As measured, CeIn3 (Pm-3m, 4 atoms per cell) is found to have a volume of the conventional unit cell of 103.1 Å³.

Cr3Ir (A15, Pm-3n, 8 atoms per cell) was studied experimentally, and its volume of the conventional unit cell equals 101.7 Å³.

As measured, CoTePb2O6 (Fm-3m, Z = 4, diffraction) is found to have a volume of the conventional unit cell of 513 Å³.

CeI2O6F2 (Pna21, 44 atoms per cell, 100 K, diffraction) was studied experimentally, and its volume of the conventional unit cell equals 646.4 Å³.

BaCo2As2 (I4/mmm, 10 atoms per cell, single crystal, 295 K, single-crystal X-ray diffraction) was studied experimentally, and its volume of the conventional unit cell equals 197.5 Å³.

As measured, Ag5IO6 (R-3c, hexagonal axes, 72 atoms per cell, diffraction) is found to have a volume of the conventional unit cell of 981.2 Å³.

Ca2VN3 (C2/c, Z = 8, 293 K, diffraction) was studied experimentally, and its volume of the conventional unit cell equals 676.4 Å³.

As measured, Ba3CrN3 (P63/m, 14 atoms per cell, single crystal, single-crystal X-ray diffraction) is found to have a volume of the conventional unit cell of 320.2 Å³.

As measured, C5H5Br2 (P21/c, Z = 4, 298 K, diffraction) is found to have a volume of the conventional unit cell of 618 Å³.

As measured, LiMgSb (MgAgAs type, F-43m, 12 atoms per cell) is found to have a volume of the conventional unit cell of 290.1 Å³.

As measured, BeTe (zincblende, F-43m, Z = 4) is found to have a volume of the conventional unit cell of 178.2 Å³.

As measured, YTi2Ga4 (I4/mmm, Z = 2, diffraction) is found to have a volume of the conventional unit cell of 247.1 Å³.